According to BEEF-vdW, HfCdAg₂Se₂Te₂ (Fmm2, orthorhombic) (remark: without LO-TO splitting) has a highest phonon wavenumber at q = 0 (without LO–TO splitting) of 213 cm-1.

According to HSE06 hybrid DFT, CdBe₄Te₅ (I4̄m2, tetragonal) (-1.6% uniaxial deformation along [001]) (remark: without LO-TO splitting) has a highest phonon wavenumber at q = 0 (without LO–TO splitting) of 522 cm-1.

At the HSE06 hybrid DFT level, HfTeH₂ (Pmn2₁, orthorhombic) (remark: without LO-TO splitting) shows a highest phonon wavenumber at q = 0 (without LO–TO splitting) of 1340 cm-1.

At the r2SCAN meta-GGA level, tetragonal zircon VBiO₄ (I4₁/amd, tetragonal) (remark: without LO-TO splitting) shows a highest phonon wavenumber at q = 0 (without LO–TO splitting) of 877 cm-1. When it is measured, the highest zone-centre phonon is 858 cm⁻¹ (Raman).

According to r2SCAN meta-GGA, GaCaSrGeN (P2₁/m, monoclinic) (remark: without LO-TO splitting) has a highest phonon wavenumber at q = 0 (without LO–TO splitting) of 654 cm-1.

According to GGA-PBEsol, Ba₃OS₂ (P3̄m1, trigonal) (+1.6% uniaxial deformation along [11̄00]) (remark: without LO-TO splitting) has a highest phonon wavenumber at q = 0 (without LO–TO splitting) of 292 cm-1.

According to GGA-PBEsol, SrO (P6₃mc, hexagonal) (in the BaO lattice) (remark: without LO-TO splitting) has a highest phonon wavenumber at q = 0 (without LO–TO splitting) of 422 cm-1. When unstrained SrO (Fm-3m) is measured, the highest zone-centre phonon is 224.2 cm⁻¹ (TO mode).

According to GGA-PBEsol, ordered CaHf₀.₅Zr₀.₅Sb₂ (P2/m, monoclinic) (remark: without LO-TO splitting) has a highest phonon wavenumber at q = 0 (without LO–TO splitting) of 205 cm-1.

According to SevenNet-l3i5 (machine-learned potential), Sn₂Co₄Y₂La (C2/m, monoclinic) (remark: without LO-TO splitting) has a highest phonon wavenumber at q = 0 (without LO–TO splitting) of 242 cm-1.

At the r2SCAN+U level, CoCaBaO₄ (P2₁/m, monoclinic) (remark: has imaginary modes; without LO-TO splitting) shows a highest phonon wavenumber at q = 0 (without LO–TO splitting) of 745 cm-1.

At the r2SCAN meta-GGA level, Pb₅Si₃ (P4̄3m, cubic) (remark: without LO-TO splitting) shows a highest phonon wavenumber at q = 0 (without LO–TO splitting) of 288 cm-1.

At the PBEsol+SOC level, MgTiAuZn (F-43m) (remark: without LO-TO splitting) shows a highest phonon wavenumber at q = 0 (without LO–TO splitting) of 273 cm-1.